DFT results

PET-OMat-S+D3(BJ) (machine-learned potential) run on In2S3 (C2/m), +3% (001) biaxial strain finished: volume = 23.8 Å³ per atom; vs expt.: unstrained In2S3 (R-3c): volume 21.83 Å³/atom (diffraction)
r2SCAN run on ordered Hf1.5Zr0.5CN (Cmmm) finished: lattice constant a = 6.509 Å, lattice constant b = 9.196 Å, lattice constant c = 3.250 Å, density = 11.59 g/cm³, mean distance to the nearest neighbour = 2.289 Å
r²SCAN+U run on K2FePt2O6 (C2/m) finished: energy above hull = 39 meV/atom, density = 6.69 g/cm³, formation energy with spin-orbit coupling = -1.279 eV/atom
HSE06 run on Ag4SiS4 (C2) finished: calculated band gap = 1.35 eV
RPA+ on HSE06's orbitals run on SiC, Ca migration by the interstitial mechanism, 3C, charge +2 (remark: this method missed its lab check) finished: migration barrier (in all three dimensions) = 1.26 eV
r2SCAN run on Rb2Sn2O3 (R-3m) finished: rms displacement at 298 K (Rb, c) = 0.145 Å, rms displacement at 298 K (Rb, perpendicular to c) = 0.128 Å, rms displacement at 298 K (Sn, c) = 0.112 Å, rms displacement at 298 K (Sn, perpendicular to c) = 0.098 Å, rms displacement at 298 K (O, c) = 0.199 Å, rms displacement at 298 K (O, perpendicular to c) = 0.125 Å
r2SCAN run on ScCuHfSe4 (Imma), Co substituting for Cu (Co_Cu), 1 in every 4 substituted (remark: doubtful: the moment doesn't fit the electron count, so bands are partly filled on this k-mesh) finished: net spin moment of the cell = 2.372 μB, largest spin moment on one atom = 2.117 μB
r2SCAN run on ScZr2Cu4Si4 (Immm) finished: states at the Fermi level per eV per atom of its element (Sc 3d) = 0.75, states at the Fermi level per eV per atom of its element (Zr 4d) = 0.83, states at the Fermi level per eV per atom of its element (Cu 3d) = 0.084, states at the Fermi level per eV per atom of its element (Si 3p) = 0.14